optB86b-vdW run on α-scandium finished: isotropic shear modulus = 33.6 GPa, isotropic Young's modulus = 84.3 GPa, isotropic Poisson's ratio = 0.254, elastic constant C11 = 105 GPa, elastic constant C12 = 39.1 GPa, elastic constant C13 = 29.8 GPa [observed: shear modulus 29.1 GPa (CRC handbook value), Young's modulus 75.5 GPa (hcp), Poisson's ratio 0.279 (polycrystal, 295 K), C11 99.3 GPa (hcp, single crystal, 298 K), C12 39.7 GPa (hcp, 300 K), C13 29.5 GPa (single crystal, 300 K)]
r2SCAN+rVV10 run on monoclinic Tl5CeSe4 [C2/m, monoclinic] finished: electrons per atom (filled shells, Tl 6s) = 1.7, band centre from the Fermi level (filled shells, Tl 6s) = -5.66 eV, electrons per atom (filled shells, Tl 6p) = 1.1, electrons per atom (filled shells, Ce 5d) = 1.8, electrons per atom (filled shells, Ce 4f) = 1.2, band centre from the Fermi level (filled shells, Ce 4f) = -0.34 eV
MS1 run on LiNaPb2Cl6 [R3] (remark: doubtful: it includes the strain energy of another functional's geometry) finished: formation energy = -1.4 eV/atom
r2SCAN with HSE06 band edges run on NiGe/H-terminated diamond(110) Schottky contact (remark: this method failed its lab check) finished: electron barrier = 4.92 eV, hole barrier = 0.38 eV
HSE06 hybrid DFT run on 2H-tungsten diselenide, tungsten–selenium divacancy (remark: the host may rearrange around v_Se–v_W(-2)) finished: binding energy (positive if they attract) (v_Se(0) + v_W(-2) → v_Se–v_W(-2)) = 1.86 eV
PET-MAD-S 1.6 (machine-learned potential) run on monoclinic Cu2CdSnS2Se2 [Pc, monoclinic] finished: transverse speed of sound in a polycrystal = 2.031 km/s, elastic Debye temperature = 239.4 K
GW (G0W0 from r2SCAN) run on Ag3SbSe2S2 [C2] finished: quasiparticle weight at valence top = 0.73, quasiparticle weight at conduction bottom = 0.75
DFT (PBEsol) run on triclinic Mg5CdS2Se4 [P1, triclinic] finished: formation energy = -1.2 eV/atom
r2SCAN meta-GGA run on Sc6Mg2N [Fm-3m] finished: formation energy = -0.5 eV/atom
r2SCAN+SOC run on rhombohedral Pb4InSb3O13 [R3m, rhombohedral] finished: valence spin splitting = 1 meV, conduction spin splitting = 0.00 meV
r2SCAN+rVV10 run on orthorhombic InAlSe3 [Cmc21, orthorhombic] finished: theoretical band gap = 1.6 eV
r2SCAN+rVV10 run on monoclinic K2MnSb2Se6 [C2/m, monoclinic] finished: states at the Fermi level = 0.46 per eV per atom
r2SCAN meta-GGA run on paradamite (Zn2(AsO4)(OH)), at 300 K finished: frequency below which heat is carried (50%) = 47 cm-1, frequency below which heat is carried (90%) = 139 cm-1
r2SCAN meta-GGA run on orthorhombic NbRhIr4 [Cmmm, orthorhombic] finished: theoretical band gap = 0.0 eV
r2SCAN meta-GGA run on Cu4Au3Al4 [I4/mmm] finished: mean Bader charge (Cu) = -0.52 e, mean Bader charge (Au) = -1.70 e, mean Bader charge (Al) = 1.80 e
r2SCAN meta-GGA run on monoclinic Cu2RuO5(10-1) surface [C2/m, monoclinic], O-terminated, with O beneath finished: surface energy = 0.2 J/m2